Simulation summary

1. triclinic MnMgF5 (#2): r²SCAN+U maximum phonon wavenumber 750 cm-1, highest LO phonon frequency at Γ 750 cm-1, mean phonon frequency 303 cm-1, Debye temperature θD from the average phonon frequency 581 K, widest gap in the phonon density of states 7 cm-1, ZPVE 56.3 meV per atom
2. rhombohedral CoBO3 (#167), sulfur substituting for oxygen (S_O): r²SCAN with HSE06 band edges number of unpaired spins in charge state +1 1, number of unpaired spins in charge state 0 0.00
3. Cd3O2Cl2 (P21/c): r2SCAN elastic constant C11 97.4 GPa, elastic constant C12 57.0 GPa, elastic constant C13 54.4 GPa, elastic constant C22 111 GPa, elastic constant C23 67.5 GPa, elastic constant C33 111 GPa
4. monoclinic ordered CuBSe0.5S1.5 (#5): r2SCAN calculated electronic band gap 1.80 eV
5. Ba3LaRhO6 (R-3c): r2SCAN maximum phonon wavenumber 531 cm-1, highest LO phonon frequency at Γ 531 cm-1, mean phonon frequency 250 cm-1, Debye temperature θD from the average phonon frequency 479 K, widest gap in the phonon density of states 0 cm-1, ZPVE 46.5 meV per atom
6. cubic Cu2LiGe (#225): r2SCAN cell volume per atom 12.4 Å³ per atom [observed: volume 12.78 Å³/atom (diffraction)]
7. orthorhombic CsHPo (#38): HSE06 calculated electronic band gap 0.00 eV
8. Sr8MgZn2 (C2/m): r2SCAN (remark: elastically unstable) ρ 2.98 g/cm³
9. monoclinic V2NaRb3O7 (#12): r²SCAN shifted to the HSE06 gap direct-transition absorption onset at α = 1 × 10⁴ cm⁻¹ 5.16 eV, calculated absorption edge offset above Eg 0.09 eV, direct-transition absorption onset at α = 10 × 10⁴ cm⁻¹ 5.26 eV, 589 nm absorption coefficient due to k-conserving transitions 0.00 per μm, ideal PCE at 0.5 μm absorber thickness (direct transitions only) 0.0 %
10. orthorhombic perovskite neodymium gallium oxide: r²SCANh a 5.500 Å, lattice parameter b 7.699 Å, unit-cell edge length c 5.421 Å [observed: a = 5.495, b = 7.687, c = 5.418 Å (diffraction, on the paper's own axes)]
11. Pb4SSe2Te (R3m), R3m order with 10% unlike pairs: LDA calculated electronic band gap 0.31 eV
12. orthorhombic Bi2La3Se (#71): r²SCAN+rVV10 imaginary dielectric function ε2 (interband only) at 0.5 eV 4.4, imaginary dielectric function ε2 (interband only) at 0.75 eV 1.1, imaginary dielectric function ε2 (interband only) at 1 eV 0.63, imaginary dielectric function ε2 (interband only) at 1.25 eV 1.5, imaginary dielectric function ε2 (interband only) at 1.5 eV 4.7, imaginary dielectric function ε2 (interband only) at 2 eV 8.3
13. orthorhombic Sn5Rh3La2 (#72): r2SCAN (remark: metallic, and in good metals electrons carry most of the heat) ratio of bulk to shear moduli (K/G) 2.73, longitudinal wave speed cL 4.22 km/s, transverse wave speed cT 2.09 km/s, Debye-averaged speed of sound 2.35 km/s, Debye temperature 247 K, glass limit of κ_lat 0.58 W/mK
14. CsSrBr3 (Pnma): PBEsol, at the ground state's structure estimated depth of the Ce³⁺ 5d level below the conduction band edge 1.52 eV
15. rock-salt barium polonide, temperature: 300, mass of: Po, mass: 90.0: Boltzmann equation in r²SCAN, with Po's mass set to 90 off-diagonal share of the phonon thermal conductivity at 300 K from r2SCAN Boltzmann transport with one atomic species assigned a different mass 0.56 %, Γ_4ph/Γ_total of heat-carrying phonons at 300 K (r2SCAN, BTE, mass of one element changed) 18.8 %, mean free path above which phonons carry half of the heat at 300 K (Boltzmann transport equation, r²SCAN, altered mass for one element) 33.9 nm, BTE-calculated LTC along the a axis at 300 K using r2SCAN with one element assigned a different mass 6.64 W/mK, κl,b (300 K, BTE, r2SCAN, mass substitution on one element) 6.64 W/mK, κL along c at 300 K (r2SCAN BTE, mass of one atomic species changed) 6.64 W/mK
16. cubic FeAlSr6O2 (#225), [111] axis strained uniaxially by -1%: LDA DOS near EF (about ±0.2 eV) 1.237 states/eV per atom, spin polarisation in the vicinity of the Fermi level -53.69 %, maximum local spin moment 2.776 μ_B
17. Y4Si2O7S3 (I41/amd), Zr on Y's site, site 16g at 0.17 0.42 0.88, in the growth that favours it most: r²SCAN with HSE06 band edges (remark: further charges may be stable) defect formation energy E^f for a mid-gap Fermi level 0.77 eV
18. orthorhombic NaW2O9As (#19), nitrogen substituting for oxygen (N_O), under growth conditions most conducive to the defect, on the 4a site at (0.1, 0.75, 0.2): r²SCAN with HSE06 band edges (remark: further charges may be stable) defect formation energy ΔHD,q (q = +1, EF = EV) 2.73 eV, defect formation energy ΔHD,q (q = 0, EF = EV) 4.20 eV, defect formation energy ΔHD,q (q = -1, EF = EV) 5.62 eV
19. tetragonal CuNi2Ta (#123): PBEsol (remark: without LO-TO splitting) maximum zone-center phonon frequency (no LO-TO splitting) 225 cm-1
20. hexagonal ordered Cr2In0.5Ga0.5C (#187): r2SCAN magnetic moment per atom 0.05 μ_B/atom
21. tetragonal Ga2Ir3V (#123): r²SCAN + SOC orbital moment μL of V with magnetisation parallel to [1 −1 0] 0.018 μ_B, orbital contribution to the V magnetic moment with spins oriented along the c axis 0.024 μ_B
22. monoclinic Mn2Li2O7 (#15): r²SCAN+rVV10 K0 37 GPa
23. cubic NiV6As (#200): r2SCAN real part of the dielectric constant at a wavelength of 633 nm -9.6, imaginary part of the dielectric constant at a wavelength of 633 nm 34
24. SrCu2GeSe4 (Ama2): r2SCAN Frohlich constant for electrons 0.795, Eb (electron polaron) 16 meV, polaronic electron mass 0.62 m_0, αh 1.27, Eb (hole polaron) 26 meV, m_pol (holes) 1.4 m_0